## α-potassium alanate
r2SCAN results
field gradient Vzz (K): -0.64 ×10²¹ V/m²
field gradient's asymmetry (K): 0.81
quadrupole coupling size (K): 0.939 MHz
highest NQR line (K): 0.519 MHz
field gradient Vzz (Al): -0.38 ×10²¹ V/m²
field gradient's asymmetry (Al): 0.46
measured: field gradient asymmetry 0.74 (for K, at 295 K, by magic-angle-spinning NMR, on a powder), quadrupole coupling 0.562 MHz (for K, for ³⁹K, at 295 K, by magic-angle-spinning NMR, on a powder)

## SrMg2GaSi (I4mm)
r2SCAN results
field gradient Vzz (Sr): 2.48 ×10²¹ V/m²
field gradient's asymmetry (Sr): 0.00
quadrupole coupling size (Sr): 18.3 MHz
highest NQR line (Sr): 3.05 MHz
field gradient Vzz (Mg): -0.77 ×10²¹ V/m²
field gradient's asymmetry (Mg): 0.41

## BaCaSe2 (R-3m)
r²SCAN+rVV10 results
field gradient Vzz (Ba): -3.89 ×10²¹ V/m²
field gradient's asymmetry (Ba): 0.00
quadrupole coupling size (Ba): 22.2 MHz
highest NQR line (Ba): 11.1 MHz
field gradient Vzz (Ca): 0.57 ×10²¹ V/m²
field gradient's asymmetry (Ca): 0.00

## SrAg2SiSe2S2 (C2)
r2SCAN results
field gradient Vzz (Se): 21.9 ×10²¹ V/m²
field gradient's asymmetry (Se): 0.70
field gradient Vzz (S): 9.52 ×10²¹ V/m²
field gradient's asymmetry (S): 0.67
quadrupole coupling size (S): 16.0 MHz
highest NQR line (S): 8.57 MHz